Task: estimate the PET-OMAD-S (machine-learned potential) result for tetragonal Ga3AgAs2Te2 in P-4m2.
Answer: lowest optical phonon at the zone centre (negative if imaginary) 33.37 cm⁻¹, mean linear thermal expansion coefficient at 300 K 7.314 10⁻⁶/K, mean Grüneisen parameter at 300 K 0.782, heat capacity at constant pressure at 300 K 191.28 J/(mol K) and entropy at 298.15 K 315.52 J/(mol K)

Task: estimate the GGA-PBEsol result for orthorhombic PbSnSi2O8 in Cmmm.
Answer: lowest optical phonon at the zone centre (negative if imaginary) 83.59 cm⁻¹, mean linear thermal expansion coefficient at 300 K 5.130 10⁻⁶/K, mean Grüneisen parameter at 300 K 1.194, heat capacity at constant pressure at 300 K 212.9 J/(mol K) and entropy at 298.15 K 188.9 J/(mol K)

Task: estimate the GGA-PBEsol result for orthorhombic AlGaPN in Pmm2.
Answer: lowest optical phonon at the zone centre (negative if imaginary) 150.0 cm⁻¹, mean linear thermal expansion coefficient at 300 K 4.969 10⁻⁶/K, mean Grüneisen parameter at 300 K 0.829, heat capacity at constant pressure at 300 K 79.20 J/(mol K) and entropy at 298.15 K 77.96 J/(mol K)

Task: estimate the PET-OMAD-S (machine-learned potential) result for tetragonal HfSiO4 in I4_1/amd.
Answer: lowest optical phonon at the zone centre (negative if imaginary) 145.6 cm⁻¹, mean linear thermal expansion coefficient at 300 K 2.641 10⁻⁶/K, mean Grüneisen parameter at 300 K 0.666, heat capacity at constant pressure at 300 K 101.58 J/(mol K) and entropy at 298.15 K 92.28 J/(mol K)
Measurements on it find a linear thermal expansion coefficient of 2.77 10⁻⁶/K (polycrystal, 298 K, high-temperature XRD).

Task: estimate the GGA-PBEsol result for cubic Mo2VNb in Fm-3m.
Answer: lowest optical phonon at the zone centre (negative if imaginary) 207.5 cm⁻¹, mean linear thermal expansion coefficient at 300 K 5.925 10⁻⁶/K, mean Grüneisen parameter at 300 K 1.635, heat capacity at constant pressure at 300 K 94.56 J/(mol K) and entropy at 298.15 K 111.32 J/(mol K)

Q: What does GGA-PBEsol give for tetragonal ZnKSb in P4/nmm?
A: The lowest optical phonon at the zone centre (negative if imaginary) is 32.21 cm⁻¹, the mean linear thermal expansion coefficient at 300 K is 24.90 10⁻⁶/K, the thermal expansion coefficient across the c axis at 300 K is 22.22 10⁻⁶/K, the thermal expansion coefficient along the c axis at 300 K is 30.26 10⁻⁶/K, the mean Grüneisen parameter at 300 K is 1.303 and the heat capacity at constant pressure at 300 K is 75.15 J/(mol K).

Q: What does r²SCAN give for orthorhombic PtSnS4 in Imma?
A: The lowest optical phonon at the zone centre (negative if imaginary) is 75.02 cm⁻¹, the mean linear thermal expansion coefficient at 300 K is 6.087 10⁻⁶/K, the mean Grüneisen parameter at 300 K is 0.552, the heat capacity at constant pressure at 300 K is 133.62 J/(mol K) and the entropy at 298.15 K is 160.80 J/(mol K).

Q: What does GGA-PBEsol give for tetragonal AgBaSeF in P4/nmm?
A: The lowest optical phonon at the zone centre (negative if imaginary) is 54.87 cm⁻¹, the mean linear thermal expansion coefficient at 300 K is 20.69 10⁻⁶/K, the mean Grüneisen parameter at 300 K is 1.850, the heat capacity at constant pressure at 300 K is 99.16 J/(mol K) and the entropy at 298.15 K is 163.64 J/(mol K).

Q: What does PET-OMAD-S (machine-learned potential) give for hexagonal TiSe in P-6m2?
A: The lowest optical phonon at the zone centre (negative if imaginary) is 277.0 cm⁻¹, the mean linear thermal expansion coefficient at 300 K is 10.22 10⁻⁶/K, the thermal expansion coefficient across the c axis at 300 K is 11.68 10⁻⁶/K, the thermal expansion coefficient along the c axis at 300 K is 7.326 10⁻⁶/K, the mean Grüneisen parameter at 300 K is 1.579 and the heat capacity at constant pressure at 300 K is 46.08 J/(mol K).

Task: estimate the GGA-PBEsol result for monoclinic ZrSe2 in P2_1/m.
Answer: lowest optical phonon at the zone centre (negative if imaginary) 77.98 cm⁻¹, mean linear thermal expansion coefficient at 300 K 10.09 10⁻⁶/K, mean Grüneisen parameter at 300 K 1.167, heat capacity at constant pressure at 300 K 71.91 J/(mol K) and entropy at 298.15 K 106.41 J/(mol K)

Q: What does PET-OMAD-S (machine-learned potential) give for hexagonal PtTiSi in P-62m?
A: The lowest optical phonon at the zone centre (negative if imaginary) is 79.40 cm⁻¹, the mean linear thermal expansion coefficient at 300 K is 9.482 10⁻⁶/K, the mean Grüneisen parameter at 300 K is 2.111, the heat capacity at constant pressure at 300 K is 68.37 J/(mol K) and the entropy at 298.15 K is 86.76 J/(mol K).

Task: estimate the GGA-PBEsol result for ScSi2NbO8 in I-4m2.
Answer: lowest optical phonon at the zone centre (negative if imaginary) 130.3 cm⁻¹, mean electronic relative permittivity 4.700, mean linear thermal expansion coefficient at 300 K 3.135 10⁻⁶/K, mean Grüneisen parameter at 300 K 0.781, heat capacity at constant pressure at 300 K 200.4 J/(mol K) and entropy at 298.15 K 166.4 J/(mol K)

Task: estimate the GGA-PBEsol result for monoclinic Sc2Te3 in C2/c.
Answer: lowest optical phonon at the zone centre (negative if imaginary) 42.27 cm⁻¹, mean linear thermal expansion coefficient at 300 K 13.07 10⁻⁶/K, mean Grüneisen parameter at 300 K 1.151, heat capacity at constant pressure at 300 K 121.95 J/(mol K) and entropy at 298.15 K 202.75 J/(mol K)

Q: What does r²SCAN give for cubic RhIrScMg in F-43m?
A: The lowest optical phonon at the zone centre (negative if imaginary) is 149.9 cm⁻¹, the mean linear thermal expansion coefficient at 300 K is 9.061 10⁻⁶/K, the mean Grüneisen parameter at 300 K is 1.708, the heat capacity at constant pressure at 300 K is 94.36 J/(mol K) and the entropy at 298.15 K is 122.88 J/(mol K).

Task: estimate the r²SCAN result for cubic AlZrSr2O6 in Fm-3m.
Answer: lowest optical phonon at the zone centre (negative if imaginary) 73.13 cm⁻¹, mean linear thermal expansion coefficient at 300 K 7.852 10⁻⁶/K, mean Grüneisen parameter at 300 K 1.449, heat capacity at constant pressure at 300 K 205.5 J/(mol K) and entropy at 298.15 K 221.7 J/(mol K)

Task: estimate the GGA-PBEsol result for cubic SnGaCu in F-43m.
Answer: lowest optical phonon at the zone centre (negative if imaginary) 129.3 cm⁻¹, mean linear thermal expansion coefficient at 300 K 17.89 10⁻⁶/K, mean Grüneisen parameter at 300 K 1.988, heat capacity at constant pressure at 300 K 75.48 J/(mol K) and entropy at 298.15 K 122.31 J/(mol K)

Q: What does PET-OMAD-S (machine-learned potential) give for A15 SnZr3?
A: The lowest optical phonon at the zone centre (negative if imaginary) is 81.39 cm⁻¹, the mean linear thermal expansion coefficient at 300 K is 11.25 10⁻⁶/K, the mean Grüneisen parameter at 300 K is 1.714, the heat capacity at constant pressure at 300 K is 98.60 J/(mol K) and the entropy at 298.15 K is 160.68 J/(mol K).

Task: estimate the PET-OMAD-S (machine-learned potential) result for trigonal AlInN2 in P3m1.
Answer: lowest optical phonon at the zone centre (negative if imaginary) 136.7 cm⁻¹, mean linear thermal expansion coefficient at 300 K 3.118 10⁻⁶/K, thermal expansion coefficient across the c axis at 300 K 3.787 10⁻⁶/K, thermal expansion coefficient along the c axis at 300 K 1.781 10⁻⁶/K, mean Grüneisen parameter at 300 K 0.647 and heat capacity at constant pressure at 300 K 71.64 J/(mol K)

Task: estimate the r²SCAN result for cubic GaIrSc2 in Fm-3m.
Answer: lowest optical phonon at the zone centre (negative if imaginary) 82.71 cm⁻¹, mean linear thermal expansion coefficient at 300 K 11.90 10⁻⁶/K, mean Grüneisen parameter at 300 K 2.055, heat capacity at constant pressure at 300 K 97.12 J/(mol K) and entropy at 298.15 K 146.60 J/(mol K)

Task: estimate the PET-OMAD-S (machine-learned potential) result for cubic Ga2Ir in Fm-3m.
Answer: lowest optical phonon at the zone centre (negative if imaginary) 161.5 cm⁻¹, mean linear thermal expansion coefficient at 300 K 5.928 10⁻⁶/K, mean Grüneisen parameter at 300 K 1.043, heat capacity at constant pressure at 300 K 72.30 J/(mol K) and entropy at 298.15 K 116.55 J/(mol K)

Q: What does PET-OMAD-S (machine-learned potential) give for cotunnite-type PbBr2 in Pnma (at 6 GPa)?
A: The lowest optical phonon at the zone centre (negative if imaginary) is 30.20 cm⁻¹, the mean linear thermal expansion coefficient at 300 K is 15.40 10⁻⁶/K, the mean Grüneisen parameter at 300 K is 1.728, the heat capacity at constant pressure at 300 K is 75.03 J/(mol K) and the entropy at 298.15 K is 141.48 J/(mol K).
In experiments on PbBr2 (Pnma) at ambient pressure, the heat capacity is 80.12 J/(mol K) (298 K) and the standard entropy is 161.1 J/(mol K) (298 K).

Task: estimate the PET-OMAD-S (machine-learned potential) result for InAl2Sb3 in I-4m2.
Answer: lowest optical phonon at the zone centre (negative if imaginary) 47.32 cm⁻¹, mean linear thermal expansion coefficient at 300 K 2.628 10⁻⁶/K, mean Grüneisen parameter at 300 K 0.293, heat capacity at constant pressure at 300 K 139.86 J/(mol K) and entropy at 298.15 K 222.00 J/(mol K)

Q: What does r²SCAN give for rhombohedral AgBa2P in R-3m?
A: The lowest optical phonon at the zone centre (negative if imaginary) is 55.56 cm⁻¹, the mean linear thermal expansion coefficient at 300 K is 15.55 10⁻⁶/K, the mean Grüneisen parameter at 300 K is 1.024, the heat capacity at constant pressure at 300 K is 98.80 J/(mol K) and the entropy at 298.15 K is 195.60 J/(mol K).

Q: What does GGA-PBEsol give for Nb3Bi in Pm-3n?
A: The lowest optical phonon at the zone centre (negative if imaginary) is 84.44 cm⁻¹, the mean linear thermal expansion coefficient at 300 K is 7.679 10⁻⁶/K, the mean Grüneisen parameter at 300 K is 1.884, the heat capacity at constant pressure at 300 K is 97.48 J/(mol K) and the entropy at 298.15 K is 136.32 J/(mol K).